## LaVON in P4/nmm
r2SCAN results
field gradient Vzz (N): 2.00 ×10²¹ V/m²
field gradient's asymmetry (N): 0.00
quadrupole coupling size (N): 0.987 MHz
highest NQR line (N): 0.740 MHz

## In₂TeSe₄ in I4/m
r²SCAN+rVV10 results
percent change of axes for 1 percent of volume (a): 0.40
percent change of axes for 1 percent of volume (c): 0.19

## IrSb2 in P21/c, (001) surface, 12.2 Å film
HSE06 results
calculated band gap: 0.00 eV
experimental value: bulk IrSb2 (P21/c): band gap = 0.98 eV (polycrystal, from high-temperature transport measurements)

## Fr₂NbBr₄Cl₂ in I4/mmm
r²SCAN+rVV10 results
largest spin moment within a sphere: 0.62 μB

## Rb₂Cr₂US₆ in C2/m
r²SCAN+rVV10 results
shear modulus: 22.6 GPa
Young's modulus: 58.1 GPa
Poisson ratio: 0.29
density: 4.31 g/cm³
hydrostatic bulk modulus: 44.6 GPa
universal anisotropy index: 1.2

## Ba₄Pd₂Zn in Cm
r2SCAN results
states at the Fermi level: 0.60 per eV per atom

## Gd2Si2O7 in C2/m
rigid-ion Morse (force field) results
remark: without LO-TO splitting
highest zone-center phonon frequency: 977 cm⁻¹

## HfRuAl2 in F-43m
LDA results
volume: 15.1 Å³ per atom